First-principles data

Formula, Symmetry, System, Method, Remark, Result, observed
powellite (MoCaO4), -, "+2% biaxial strain in the (001) plane, other dimensions held", SCAN, -, calculated smallest direct gap 3.775 eV, "unstrained MoCaO4 (I41/a): band gap 3.87 eV (powder, optical band gap)"
orthorhombic GaCoSc3, Fmmm, -, r2SCAN, -, magnetic moment 0.00 μB per atom, -
Sc4Se4TeS, C2/m, -, r2SCAN+rVV10, -, electron effective mass 0.46 electron masses, -
hexagonal Ti2Hf, P-62m, -, r2SCAN, -, nearest neighbours (Ti–Ti) 2.88 Å; nearest neighbours (Hf–Ti) 2.98 Å, -
cubic Os6Ba4O19, I23, -, "a learned potential, quasi-harmonic to first order, on a structure that the potential relaxed and DFT didn't", -, mean linear thermal expansion at 300 K by a learned potential 6.7 10⁻⁶/K; mean linear thermal expansion from 300 to 1000 K by a learned potential 7.9 10⁻⁶/K; mean Grüneisen parameter at 300 K by a learned potential 1.10; thermal pressure coefficient at 300 K by a learned potential 2.51 MPa/K; thermal expansion along a at 300 K by a learned potential 6.7 10⁻⁶/K; thermal expansion along b at 300 K by a learned potential 6.7 10⁻⁶/K, -
Hf2ZrGaN, Cmcm, -, r2SCAN, -, formation energy -1.15 eV per atom, -
orthorhombic VSi2, Fddd, -, r2SCAN, -, interband ε2 (3 eV) 14; interband ε2 (5 eV) 25, -
BiGaTe2, R-3m, -, r2SCAN+rVV10, -, formation energy -0.21 eV per atom, -
hexagonal Er2Cs3I9, P63/mmc, -, r2SCAN+rVV10, -, formation energy -1.72 eV per atom, -
trigonal Tl2CsSb2Cl9, P-3m1, -, r2SCAN+rVV10, has imaginary modes, most imaginary phonon frequency -43 cm-1; highest phonon frequency 305 cm-1, -
a-Hf16.67Si16.67O66.67 (at.%), -, "As substituting for Si, mean over sites", HSE06, this method failed its lab check; a learned potential made the glass, transition level above valence band (+1/0) 3.68 eV; transition level below conduction band (+1/0) 2.26 eV; transition level above valence band (0/-1) 1.93 eV; transition level below conduction band (0/-1) 4.01 eV; transition level above valence band (+1/-1) 2.81 eV; transition level below conduction band (+1/-1) 3.13 eV, -
tetragonal Al3Ni2Pt, P4/mmm, "Pb substituting for Al (14-fold site), 1 in 12", r2SCAN+SOC, doubtful, substitution energy 3.00 eV, -
chalcopyrite CuTlS2(0 0 1) surface, -, "outermost layer half a plane of TlCu, subsurface 2 S", r2SCAN, -, work function 4.03 eV, -
monoclinic ordered Sr0.5Ca0.5Mg, C2/m, -, HSE06, -, calculated band gap 0.00 eV, -
trigonal TcCu2F6, P-31m, -, HSE06, -, calculated least direct gap 1.91 eV, -
Zn (0001) coating on scheelite-type SrMoO4 (001), -, -, r2SCAN+rVV10, this method failed a lab check: a work of adhesion's change between two substrates, work of separation 0.40 J/m²; work of adhesion (at most twice the metal's surface energy) 0.40 J/m²; contact angle 108 degrees, -
monoclinic Y5SbS5, C2/m, -, r2SCAN+rVV10, -, field gradient Vzz (Sb) 1.58 ×10²¹ V/m²; field gradient's asymmetry (Sb) 0.37; quadrupole coupling size (Sb) 20.8 MHz; highest NQR line (Sb) 6.08 MHz, -
monoclinic AlCu2S3, Cc, -, r2SCAN, -, calculated band gap 0.00 eV, -
cubic AuRhSr6Ba2, Fm-3m, -, r2SCAN, -, log moment slope with log volume 2.96; hydrostatic bulk modulus 19.2 GPa, -
tetragonal Ta8N, P42/mnm, -, r2SCAN, "metallic, and in good metals electrons carry most of the heat", bulk over shear modulus 2.75; longitudinal sound speed 4.54 km/s; transverse sound speed 2.25 km/s; mean sound speed 2.52 km/s; Debye temperature 294 K; minimum lattice thermal conductivity 0.77 W/(m K), -
orthorhombic ordered W0.25Mo0.75, Cmmm, -, r2SCAN, -, "density of states within about 0.2 eV of the Fermi level 0.536 states/eV per atom; mean Fermi velocity 7.552 10⁵ m/s; Drude plasma energy (mean over directions) 8.093 eV; resistivity times mean free path, ρλ (mean over directions) 6.946 10⁻¹⁶ Ω m²", -
I41md NbP(103) on Pnma IrGe(001), -, -, r2SCAN+rVV10, -, work of separation 2.16 J/m²; shortest distance across 2.31 Å; contact potential 0.229 eV, -
tetragonal Pd2Fe, I4/mmm, -, r2SCAN, -, plasma frequency 6.76 eV; rms Fermi velocity 6.54 ×10⁵ m/s; resistivity times mean free path 8.06 ×10⁻¹⁶ Ω m²; lowest plasma frequency 5.86 eV; highest plasma frequency 7.16 eV; resistivity times mean free path along best axis 6.62 ×10⁻¹⁶ Ω m², -
Ba5Y8Zn4O21, I4/m, (321) surface, r2SCAN+rVV10, -, surface energy 1.41 J/m², -